First-principles data

| Formula | Space group | System | Method | Remark | Result | observed |
|---|---|---|---|---|---|---|
| Ti5Si3(0001)//Si0.5Ge0.5(111) interface, As on Ge/Si site | - | 1.88×10¹⁴ atoms/cm² | HSE06 hybrid DFT | another sort of site lies lower; the contact is strongly strained; the reference site may not be converged; an idealized interface; the same calculation in r2SCAN failed its lab check | interface segregation energy with respect to a bulk-like site in Si0.5Ge0.5 -1.45 eV; interface segregation energy with respect to a bulk-like site in Ti5Si3 -0.25 eV; impurity energy difference (Ti5Si3 bulk minus Si0.5Ge0.5 bulk) -1.21 eV | - |
| ZnGaAlTe2Se2 | P1 | - | r²SCAN+rVV10 | - | stiffness coefficient c24 -7.8 GPa; stiffness coefficient c25 0.8 GPa; stiffness coefficient c26 0.8 GPa; stiffness coefficient c34 -7.1 GPa; stiffness coefficient c35 -0.7 GPa; stiffness coefficient c36 0.0 GPa | - |
| MgZr2N3 | No. 71 | - | r2SCAN meta-GGA | - | net magnetic moment μ 0.00 μB/atom | - |
| CaCdSn2P4 | No. 82 | - | DFT (PBEsol) | - | ΔH_f -0.24 eV atom⁻¹ | - |
| Na4ZnAs2 | No. 166 | (0001) biaxial strain, ε = -1.6% | r2SCAN meta-GGA | - | strain energy per atom 2.473 meV per atom; average in-plane normal stress (+ tensile, − compressive) -0.958 GPa | - |
| CsNaTcBr6 | No. 163 | - | r²SCAN+rVV10 | - | net magnetic moment μ 0.00 μB/atom | - |
| Ag3BS4 | No. 31 | - | r2SCAN meta-GGA | - | partial DOS of Ag 4d states at E_F per eV and Ag atom 0.43; partial DOS of B 2p states at E_F per eV and B atom 0.034; partial DOS of S 3p states at E_F per eV and S atom 1.00 | - |
| GeSb2Te4 | No. 55 | - | HSE06 + SOC | - | intrinsic c-axis conductivity per unit relaxation time (σ_c/τ) at T = 300 K 0.0030 ×10¹⁸ per Ω m s; intrinsic c-axis conductivity per unit relaxation time (σ_c/τ) at T = 600 K 0.33 ×10¹⁸ per Ω m s; intrinsic c-axis conductivity per unit relaxation time (σ_c/τ) at T = 900 K 2.1 ×10¹⁸ per Ω m s | - |
| Na2LuMoO4(PO4) | Ibca | Mg on Lu's site | r²SCAN with HSE06 band edges | further charges may be stable | ZPL position for electron capture by a center of charge 0 3.67 eV; Franck–Condon shift for electron capture at charge 0 1.63 eV; average vibrational quantum for electron capture by a centre of charge 0 75 meV; classical NMP barrier (e⁻ capture, initial charge state 0) 0.63 eV; luminescence band maximum for radiative capture of an electron by the defect with charge 0 2.04 eV; emission FWHM at 300 K for electron capture in charge state 0 0.87 eV | - |
| LaY2ScS6 | No. 146 | - | HSE06 hybrid DFT | - | calculated E_g^dir 3.46 eV; calculated band gap in the presence of spin-orbit coupling 3.27 eV | - |
| (0001) MgHfO3 surface | No. 148 | - | r²SCAN+rVV10 | about 1.4 eV more on a face of like energy | semilocal ionisation potential IP = E_vac − E_V 6.01 eV; depth of the conduction band minimum below the vacuum level in semilocal DFT 0.42 eV | - |
| Rb2HgSnSe4 | No. 121 | - | r²SCAN+rVV10 shifted to the HSE06 gap | - | long-wavelength refractive index 2.42; electronic contribution to the dielectric constant 5.88; RI at 589 nm 2.67; Δn (long-wavelength limit) 0.272; birefringence (λ = 589 nm) 0.314; optical absorption edge at 1 μm⁻¹ (direct transitions only) 2.48 eV | - |
| VFePdPt | No. 119 | - | r2SCAN meta-GGA | - | Drude plasma frequency 3.84 eV; Fermi velocity v_F (rms) 3.62 ×10⁵ m/s; ρ_0λ product 14.6 ×10⁻¹⁶ Ω m²; lowest Drude plasma frequency 3.58 eV; plasma frequency along the direction where it is highest 4.30 eV; best-axis ρλ 12.4 ×10⁻¹⁶ Ω m² | - |
| Ti3Ni2Au3 | No. 189 | - | r2SCAN meta-GGA | - | ΔH_f -0.46 eV atom⁻¹ | - |
| MoSTe | Cm | +3% uniaxial strain along [010], other dimensions held | r²SCAN+D3(BJ) | - | average nearest-neighbor distance 2.505 Å; shortest bond length from Mo to its first coordination sphere 2.379 Å; d_max from Mo to its first coordination shell 2.736 Å | - |
| BaO | No. 194 | wurtzite-type initial configuration | DFT (PBEsol) | without LO-TO splitting | highest Γ-point phonon frequency 253 cm⁻¹ | BaO (Fm-3m): highest zone-centre phonon = 146 cm⁻¹ (infrared TO mode) |
| Sc2Co3Al | No. 194 | - | r2SCAN meta-GGA | - | unsigned quadrupole coupling constant (QCC) of Co 9.34 MHz; Co NQR frequency ν_NQR (highest line) 2.00 MHz; principal EFG component V_zz at the Al site -1.13 ×10²¹ V/m²; EFG asymmetry (Al) 0.00; unsigned quadrupole coupling constant (QCC) of Al 3.99 MHz; Al NQR frequency ν_NQR (highest line) 1.20 MHz | - |
| NaC2O2 | No. 14 | at 300 kelvin | r2SCAN meta-GGA | - | κ_L ∥ c (within one 100 nm grain) 1.1 W/m·K | - |
| Ti2NbRh2Al5 | No. 127 | - | r2SCAN meta-GGA | - | interband imaginary permittivity ε″ at 0.5 eV 54; interband imaginary permittivity ε″ at 0.75 eV 54; interband imaginary permittivity ε″ at 1 eV 37; interband imaginary permittivity ε″ at 1.25 eV 36; interband imaginary permittivity ε″ at 1.5 eV 29; interband imaginary permittivity ε″ at 2 eV 25 | - |
| Cu2O | No. 227 | free holes | r²SCAN + SOC | The undoped crystal's own electrons and holes change the coefficient by 10 μV/K or more up to 10¹⁸ per cm³ at 900 K, and the second set's often at heavier doping and lower temperature too. Those values hang on the gap, and on giving electrons and holes the same relaxation time. r2SCAN usually makes a gap too narrow. HSE06 gives these bands a gap of 2.55 eV | thermopower at 600 K for a doping level of 1e+18 cm⁻³ 696 uV/K; thermopower at 600 K for a doping level of 1e+19 cm⁻³ 498 uV/K; thermopower at 600 K for a doping level of 1e+20 cm⁻³ 308 uV/K; thermopower at 600 K for a doping level of 1e+21 cm⁻³ 154 uV/K | - |
| Lu2PdAg | No. 123 | - | DFT (PBEsol) | - | lowest zone-center optical phonon frequency (negative if imaginary) 70.39 cm⁻¹ | - |
| Cs2MnInCl6 | No. 166 | - | r²SCAN+U+rVV10 | - | ΔH_f -1.81 eV atom⁻¹ | - |
| Cu6Mn13Al5Te24 | No. 21 | - | r²SCAN+rVV10 | - | net magnetic moment μ 0.08 μB/atom | - |
| Sr6Y2Al4O15 | No. 5 | magnesium substituting for yttrium (Mg_Y), growth conditions giving the lowest defect formation energy | r²SCAN with HSE06 band edges | - | formation energy with the Fermi level at midgap -0.42 eV | - |
| MgSc3In2 | - | (110) film, about 8 Å thick, with Ga for the outermost In | vdW-DF3-opt2 | - | electronic DOS in a window of about ±0.2 eV centered on the Fermi energy 1.328 states/eV per atom | - |
| BaBi2O4 | No. 63 | - | DFT (PBEsol) | - | ΔH_f -1.69 eV atom⁻¹ | - |
| Sc3TiO6 | No. 2 | O 1s, reference: IrO2, in space group 136 | r2SCAN meta-GGA | - | ΔBE (initial-state contribution) -0.14 eV | - |
| TaMoRuCo4Rh | No. 38 | - | DFT (PBEsol) | - | volume 12.3 Å^3/atom | - |
| Mg2Co2AgZn5 | No. 127 | neutral vacancy on the cobalt sublattice (V_Co), Co-rich limit | r2SCAN meta-GGA | - | unrelaxed formation energy E_f 0.19 eV; net moment change 1.6 μ_B | - |
| Li2Sr9Zn4O14 | No. 12 | - | HSE06 hybrid DFT | - | calculated band gap 3.69 eV | - |
| θ-Fe4Al13 | No. 12 | - | DFT (PBE) | - | local spin moment on Fe 0.00 μ_B | - |
| HfAgB | No. 164 | - | r2SCAN meta-GGA | - | avg. Bader vol. (Hf) 14.2 Å³; avg. Bader vol. (Ag) 20.8 Å³; avg. Bader vol. (B) 9.2 Å³ | - |